With PBEsol, we obtain for MgAgBr3 (R-3) (on the lattice of MgAgCl3) a lowest ω_opt(Γ) (< 0 if imaginary) of -25.50 cm^-1, an orientationally averaged electronic relative permittivity εr,∞ of 4.805, a long-wavelength index of refraction (isotropic average) of 2.192 and a signed birefringence (nε − nω) of -0.083.

With r²SCAN+rVV10, we obtain for FrKSe5 (Cm) an energy separation between the two highest valence bands of 0.29 eV.

With r²SCAN+rVV10 and r²SCAN, we obtain for cadmium beryllium telluride (CdBeTe2) (Cm, #8) (remark: signs depend on the cell's orientation) a piezo coefficient d11 of 0.8 pC/N, a piezo coefficient d12 of 0.0 pC/N, a piezo coefficient d13 of -0.3 pC/N, a piezo coefficient d15 of 0.4 pC/N, a piezo coefficient d24 of 0.6 pC/N and a piezo coefficient d26 of 1.1 pC/N.

Calculations on PbHg4SSe4 (R3m, #160) with MACE-MPA-0 (machine-learned potential) (remark: without LO-TO splitting) yield a highest-frequency Γ mode without LO–TO splitting of 171 cm^-1.

With Boltzmann equation in r²SCAN+rVV10, we obtain for LiAlTe2 (I-42d) a relative coherence contribution to the lattice thermal conductivity at 300 K (BTE, r2SCAN) of 1.53 %, a ratio of maximum to minimum directional lattice thermal conductivity at 300 K from the Boltzmann transport equation with the r2SCAN functional of 1.34, a lowest directional κL at 300 K (r2SCAN, phonon BTE) of 5.64 W/mK, an average phonon linewidth-to-frequency ratio at 300 K from the Boltzmann transport equation with r2SCAN of 1.04 % and an isotropically averaged lattice contribution to the thermal conductivity at 300 K (vdW-corrected r2SCAN) of 6.28 W/mK.

With r²SCAN+rVV10, we obtain for barium bismuth oxide (Ba6Bi3O) (Cmc2_1, #36) a closest Ba–O contact distance of 2.50 Å and a closest Ba–Bi contact distance of 3.47 Å.

Calculations on Sr2MgTaO5F (Cm, #8) with r2SCAN yield a calculated minimum direct band gap of 4.78 eV.

With r²SCAN with HSE06 band edges, we obtain for a Ni atom occupying a Cd lattice site in cadmium beryllium sulfide (Cd3BeS4) (P-43m, #215) a (0/+) donor level above the valence band of 0.48 eV, a (0/+) donor level below the conduction band of 2.28 eV, a (−/0) acceptor level above the valence band of 2.32 eV and a (−/0) acceptor level below the conduction band of 0.43 eV.

Calculations on the Y-Sc-Ag compound Y4ScAg5 (P4/mmm, #123) with r2SCAN yield an optical reflectivity R at 450 nm of 35 %, an optical reflectivity R at 550 nm of 38 %, an optical reflectivity R at 633 nm of 50 % and an optical reflectivity R at 650 nm of 53 %.

Calculations on Pmc21 InGaN2(010) [wurtzite (10-10)] on R-3c IrF3(01-12) with r²SCAN+rVV10 with HSE06 band edges yield a band offset VBM(film) − VBM(substrate) of -0.0681 eV and a band offset CBM(film) − CBM(substrate) of -1.70 eV.

With r²SCAN+rVV10, we obtain for a (01-120)-oriented surface of CdIn4As4S (R3m, #160) (outermost layer CdIn4As4S, subsurface CdIn4As4S, from the bulk band edges) a surface ionisation energy of 5.1 eV.

With r2SCAN, we obtain for Au3In2Si (Cmcm) a real part of the relative permittivity at 633 nm of -20 and an imaginary part of the dielectric function at 633 nm of 25.

Calculations on full-Heusler VRu2Si (at 10 GPa) with SevenNet-0 (machine-learned potential) (remark: not the ground state) yield a lowest ω_opt(Γ) (< 0 if imaginary) of 94.00 cm^-1.

With DD-RSH-CAM, we obtain for an interstitial H atom in Li3BO3 (P2_1/c, #14) a (−/+) transition level above the valence band of 5.99 eV and a (−/+) transition level below the conduction band of 4.02 eV.

With HSE06, we obtain for radium lanthanum manganese oxide (Ra2La2Mn4O11) (Cmmm, #65) a max abs(m) in Mn atomic spheres of 3.30 Bohr magnetons.

Calculations on p-type conduction in C14H28N2O12Zn (P-1, #2) with r²SCAN + spin-orbit coupling (remark: The holes are so heavy that they may hop rather than move in bands, which the calculation assumes) yield a Seebeck coefficient (1e+18 cm⁻³ doping, 900 K) of 756 uV/K, a Seebeck coefficient (1e+19 cm⁻³ doping, 900 K) of 558 uV/K, a Seebeck coefficient (1e+20 cm⁻³ doping, 900 K) of 359 uV/K and a Seebeck coefficient (1e+21 cm⁻³ doping, 900 K) of 154 uV/K.

Calculations on Sb2TeSe2 (P-3c1, #165) with r²SCAN+D4 yield a net spin moment of 0.0 Bohr magnetons per atom.

Calculations on Mg2PtAg (Fm-3m) with r2SCAN yield a volume per atom of 17 Å^3/atom.

Calculations on cesium silver niobium bromide (CsAg2NbBr8) (P-1, #2) with r²SCAN+rVV10 yield an electric field gradient Vzz at Cs of -6.99 ×10²¹ V/m², an EFG asymmetry parameter η at the Cs site of 0.53, a magnitude of the Cs quadrupole coupling constant of 0.579 MHz, a highest nuclear quadrupole resonance frequency of cesium of 0.121 MHz, an electric field gradient Vzz at Ag of -6.19 ×10²¹ V/m² and an EFG asymmetry parameter η at the Ag site of 0.92.

Calculations on cesium neodymium copper sulfide (CsNd2CuS4) (Cmcm, #63) with r²SCAN+rVV10 shifted to the HSE06 gap (remark: 4f levels left out) yield a calculated absorption onset relative to the band gap of 1.29 eV, a direct-transition absorption onset at α = 10 × 10⁴ cm⁻¹ of 3.37 eV, an α_direct at λ = 589 nm of 0.59 per μm and an ideal solar cell efficiency η (thickness L = 0.5 μm, direct absorption) of 11.0 %.

With r²SCAN+D4, we obtain for Sc4Hf5Ge8Se24 (Cm, #8) an E_exf of 32.4 meV/Å^2 and a non-dispersion part of the exfoliation energy of 20.5 meV/Å^2.

With r2SCAN, we obtain for calcium platinum germanide (Ca3Pt2Ge3) (Cmcm, #63) an optical reflectivity R at 450 nm of 44 %, an optical reflectivity R at 550 nm of 43 %, an optical reflectivity R at 633 nm of 42 % and an optical reflectivity R at 650 nm of 41 %.

With BEEF-vdW, we obtain for orthopyroxene MnGeO3 (remark: in its own antiferromagnetic order) a net spin moment of 0.0 Bohr magnetons per atom.

Calculations on HfTi5Mo2Ga4 (C2/m) (+0.8% biaxial strain in the (001) plane) with optB88-vdW yield an electronic density of states near the Fermi level (within about 0.4 eV) of 0.634 states/eV per atom.

With Stillinger-Weber (force field), we obtain for Cd2Hg2SeTe3 (P3m1, #156) a c44 of 16.46 GPa, a Poisson's ratio (Voigt–Reuss–Hill average) of 0.320, a vL (polycrystal) of 3.140 km s⁻¹, a transverse sound velocity vt of the polycrystalline aggregate of 1.616 km s⁻¹ and a Debye temperature (elastic) of 169.1 K.

With r2SCAN, we obtain for yttrium gallium germanide (Y3Ga3Ge2) (Cmcm, #63) an Y 4d electron count per atom (filled states) of 2.1, an occupied Y 4d band center relative to the Fermi level of -2.30 eV, a Ga 4s electron count per atom (filled states) of 1.0, an occupied Ga 4s band center relative to the Fermi level of -7.24 eV, a Ga 4p electron count per atom (filled states) of 2.2 and an occupied Ga 4p band center relative to the Fermi level of -3.36 eV.

Calculations on cesium zirconium fluoride (Cs2ZrF6) (P-3m1, #164) with PBEsol yield a volume per atom of 19 Å^3/atom. Measurements on Cs2ZrF6 (P-3m1) find a volume of 19.81 Å³/atom (diffraction).

With r²SCAN+rVV10, we obtain for roubaultite (Cu2U3O8(CO3)2(OH)2·4H2O) an in-plane conduction-band effective mass of 19 m0, a density-of-states mass of conduction electrons of 15 m0, a Nc at 300 K of 1.4e+21 per cm³, a spacing of the two lowest conduction bands in the spin channel of the CBM of 0.00 eV, an absolute energy difference between the majority- and minority-spin conduction band edges of 0.05 eV and a hole mass of 10 m0.

With r2SCAN, we obtain for a Sn atom occupying an In lattice site (site 7 of 7) in In7GaP6As2 (P3m1, #156) (substituted fraction x = 1/21) an a-axis lattice constant of 4.178 Å, a c-axis lattice parameter of 27.36 Å, an avg. dopant–NN distance (4 neighbors) of 2.573 Å and a lattice volume change on a per-atom basis of 0.492 %.

With PBEsol, we obtain for Ga3AlP2As2 (P3m1, #156) a lowest ω_opt(Γ) (< 0 if imaginary) of 49.55 cm^-1.

Calculations on lutetium iridium indium boride (Lu2Ir5InB2) (P4/mbm, #127) with PBEsol yield a net spin moment of 0.0 Bohr magnetons per atom.

With GW (G₀W₀@PBEsol), we obtain for the (110) surface of In2SnSe (I-42d) (9.0 Å film) a calculated minimum direct energy gap of 1.217 eV.